Q: What does r2SCAN+rVV10 give for tetragonal OsOF$_3$ in P4$_2$/mnm?
A: The highest magnetic moment on any atom is 0.97 μB, the saturation magnetic polarisation J$_s$ is 0.00 T and the energy by which FM order is favored over the best competing order is -177 meV per magnetic atom.

Q: What does r2SCAN give for cubic N$_2$H$_8$NaFeF$_6$ in Fm$\bar{3}$m?
A: The highest magnetic moment on any atom is 4.01 μB, the saturation magnetic polarisation J$_s$ is 0.00 T and the energy by which FM order is favored over the best competing order is -1 meV per magnetic atom.

Task: estimate the r2SCAN+U result for orthorhombic Mn$_2$NiO$_6$ in Pnnm.
Answer: highest magnetic moment on any atom 2.57 μB, saturation magnetic polarisation J$_s$ 0.00 T and energy by which FM order is favored over the best competing order -32 meV per magnetic atom

Q: What does r2SCAN+U give for triclinic VFeCu$_2$O$_4$ in P$\bar{1}$?
A: The highest magnetic moment on any atom is 3.95 μB, the saturation magnetic polarisation J$_s$ is 0.00 T and the energy by which FM order is favored over the best competing order is -38 meV per magnetic atom.

Task: estimate the r2SCAN+U result for hexagonal Mn$_3$ZnO$_4$ in P6$_3$mc.
Answer: highest magnetic moment on any atom 4.03 μB, saturation magnetic polarisation J$_s$ 0.00 T and energy by which FM order is favored over the best competing order -101 meV per magnetic atom

Q: What does r2SCAN give for cubic Cr$_2$CaS$_4$ in Fd$\bar{3}$m?
A: The highest magnetic moment on any atom is 2.86 μB, the saturation magnetic polarisation J$_s$ is 0.48 T and the energy by which FM order is favored over the best competing order is 25 meV per magnetic atom.

Q: What does r2SCAN+rVV10 give for rhombohedral RhV$_3$ in R$\bar{3}$m?
A: The highest magnetic moment on any atom is 0.39 μB, the saturation magnetic polarisation J$_s$ is 0.00 T, the absolute spin polarisation at the Fermi level is 0.0 % and the energy by which FM order is favored over the best competing order is -22.7 meV per magnetic atom.

Q: What does r2SCAN give for tetragonal PdGd$_2$O$_4$ in I4/mmm?
A: The highest magnetic moment on any atom is 6.86 μB, the saturation magnetic polarisation J$_s$ is 0.00 T, the absolute spin polarisation at the Fermi level is 0.0 % and the energy by which FM order is favored over the best competing order is -4 meV per magnetic atom.

Task: estimate the r2SCAN result for tetragonal Mn$_2$CsAs$_2$ in I4/mmm.
Answer: highest magnetic moment on any atom 3.79 μB, saturation magnetic polarisation J$_s$ 0.00 T, absolute spin polarisation at the Fermi level 0.0 % and energy by which FM order is favored over the best competing order -178 meV per magnetic atom

Q: What does r2SCAN+rVV10 give for USbN in I4/mmm?
A: The highest magnetic moment on any atom is 1.63 μB, the saturation magnetic polarisation J$_s$ is 0.00 T, the absolute spin polarisation at the Fermi level is 0.0 % and the energy by which FM order is favored over the best competing order is -11 meV per magnetic atom.

Task: estimate the r2SCAN+U result for tetragonal CrHF$_2$ in I4$_1$/amd.
Answer: highest magnetic moment on any atom 2.24 μB, saturation magnetic polarisation J$_s$ 0.00 T and energy by which FM order is favored over the best competing order -26.2 meV per magnetic atom

Q: What does r2SCAN+U give for VMoF6 in Fm-3m?
A: The highest magnetic moment on any atom is 1.74 μB, the saturation magnetic polarisation J$_s$ is 0.09 T and the energy by which FM order is favored over the best competing order is -39 meV per magnetic atom.

Task: estimate the r2SCAN result for orthorhombic Pt$_2$MnCoO$_6$ in Cmmm.
Answer: highest magnetic moment on any atom 4.02 μB, saturation magnetic polarisation J$_s$ 0.43 T and absolute spin polarisation at the Fermi level 100 %

Task: estimate the r2SCAN+U result for rhombohedral ordered Rb$_{0.5}$Na$_{0.5}$CrO$_2$ in R$\bar{3}$m.
Answer: highest magnetic moment on any atom 2.47 μB, saturation magnetic polarisation J$_s$ 0.00 T and energy by which FM order is favored over the best competing order -2 meV per magnetic atom

Q: What does r2SCAN+U+rVV10 give for Co2TiO4 in P4122?
A: The highest magnetic moment on any atom is 2.57 μB, the saturation magnetic polarisation J$_s$ is 0.00 T and the energy by which FM order is favored over the best competing order is -19.3 meV per magnetic atom.
Experiment gives Co2TiO4 (alloy, Fd-3m) an ordered moment of 2.11 μB (for Co, 1.6 K, neutron powder diffraction).

Task: estimate the r2SCAN result for orthorhombic NiCo$_4$La in Cmmm.
Answer: highest magnetic moment on any atom 1.86 μB, saturation magnetic polarisation J$_s$ 0.87 T, absolute spin polarisation at the Fermi level 62 % and energy by which FM order is favored over the best competing order 12 meV per magnetic atom

Task: estimate the r2SCAN result for maricite NaNiPO4 in Pnma.
Answer: highest magnetic moment on any atom 1.67 μB, saturation magnetic polarisation J$_s$ 0.00 T and energy by which FM order is favored over the best competing order -9 meV per magnetic atom

Q: What does r2SCAN give for rhombohedral Sn$_2$Mn$_5$Ta$_3$ in R$\bar{3}$m?
A: The highest magnetic moment on any atom is 3.18 μB, the saturation magnetic polarisation J$_s$ is 0.82 T, the absolute spin polarisation at the Fermi level is 18 % and the energy by which FM order is favored over the best competing order is 78 meV per magnetic atom.

Task: estimate the r2SCAN+U result for rhombohedral FeLiO$_2$ in R$\bar{3}$m.
Answer: highest magnetic moment on any atom 0.93 μB and saturation magnetic polarisation J$_s$ 0.35 T
Experimentally, FeLiO2 (tetragonal, I41/amd) has an ordered moment of 4.5 μB (for Fe, 77 K).

Task: estimate the r2SCAN+U result for cubic Cr$_4$BeLiO$_8$ in F$\bar{4}$3m (remark: the magnetic order is undecided).
Answer: highest magnetic moment on any atom 2.33 μB, saturation magnetic polarisation J$_s$ 0.45 T, absolute spin polarisation at the Fermi level 100 % and energy by which FM order is favored over the best competing order -35 meV per magnetic atom

Q: What does r2SCAN+rVV10 give for tetragonal Bi$_2$Rh$_2$Ba in I4/mmm (remark: the magnetic order is undecided)?
A: The highest magnetic moment on any atom is 0.38 μB, the saturation magnetic polarisation J$_s$ is 0.08 T, the absolute spin polarisation at the Fermi level is 14 % and the energy by which FM order is favored over the best competing order is 1 meV per magnetic atom.

Q: What does r2SCAN give for orthorhombic ZnFeKP$_2$ in Cccm?
A: The highest magnetic moment on any atom is 2.87 μB, the saturation magnetic polarisation J$_s$ is 0.00 T and the energy by which FM order is favored over the best competing order is -396 meV per magnetic atom.

Task: estimate the r2SCAN+rVV10 result for orthorhombic VTlCl$_2$F in Cmcm.
Answer: highest magnetic moment on any atom 2.08 μB, saturation magnetic polarisation J$_s$ 0.00 T and energy by which FM order is favored over the best competing order -161 meV per magnetic atom

Task: estimate the r2SCAN result for hexagonal Ni$_3$Mn$_3$SbAs$_2$ in P$\bar{6}$2m (remark: the magnetic order is undecided).
Answer: highest magnetic moment on any atom 3.95 μB, saturation magnetic polarisation J$_s$ 1.04 T, absolute spin polarisation at the Fermi level 30 % and energy by which FM order is favored over the best competing order 2 meV per magnetic atom

Task: estimate the r2SCAN result for cubic Co$_3$FeH in Pm$\bar{3}$m.
Answer: highest magnetic moment on any atom 3.09 μB, saturation magnetic polarisation J$_s$ 1.95 T, absolute spin polarisation at the Fermi level 75 % and energy by which FM order is favored over the best competing order 180 meV per magnetic atom

Q: What does r2SCAN+U give for orthorhombic CoKCsO$_3$ in Aem2?
A: The highest magnetic moment on any atom is 2.84 μB, the saturation magnetic polarisation J$_s$ is 0.00 T and the energy by which FM order is favored over the best competing order is -265 meV per magnetic atom.

Task: estimate the r2SCAN+U+rVV10 result for tetragonal ordered Sr$_{0.5}$Ca$_{0.5}$FeO$_2$ in P4/mmm.
Answer: highest magnetic moment on any atom 3.36 μB, saturation magnetic polarisation J$_s$ 0.00 T and energy by which FM order is favored over the best competing order -133 meV per magnetic atom

Q: What does r2SCAN give for tetragonal VLiN$_2$F$_4$ in I$\bar{4}$?
A: The highest magnetic moment on any atom is 1.27 μB, the saturation magnetic polarisation J$_s$ is 0.00 T and the energy by which FM order is favored over the best competing order is -34 meV per magnetic atom.

Task: estimate the r2SCAN+U result for KMnF4 in C2/c (remark: the magnetic order is undecided).
Answer: highest magnetic moment on any atom 3.26 μB, saturation magnetic polarisation J$_s$ 0.54 T and energy by which FM order is favored over the best competing order 0.0 meV per magnetic atom
When KMnF4 (P21/c) is measured, the ordered moment is 3.06 μB (for Mn, low temperature, neutron diffraction).

Task: estimate the r2SCAN+rVV10 result for Cs<sub>2</sub>TaBr<sub>4</sub>F<sub>2</sub> in C2/m.
Answer: highest magnetic moment on any atom 0.33 μB, saturation magnetic polarisation J$_s$ 0.00 T and energy by which FM order is favored over the best competing order -4 meV per magnetic atom

Q: What does r2SCAN give for monoclinic VCoO$_3$ in C2/m?
A: The highest magnetic moment on any atom is 2.45 μB, the saturation magnetic polarisation J$_s$ is 0.00 T and the energy by which FM order is favored over the best competing order is -46 meV per magnetic atom.

Task: estimate the r2SCAN+U result for monoclinic Fe$_2$O$_3$ in P2$_1$/c.
Answer: highest magnetic moment on any atom 3.91 μB, saturation magnetic polarisation J$_s$ 0.00 T and energy by which FM order is favored over the best competing order -170 meV per magnetic atom
Experimentally, Fe2O3 (maghemite (γ)) has a saturation magnetisation of 0.54 T (298 K). Experimentally, Fe2O3 (α, corundum, R-3c) has an ordered moment of 5 μB (for Fe, approximate, neutron diffraction).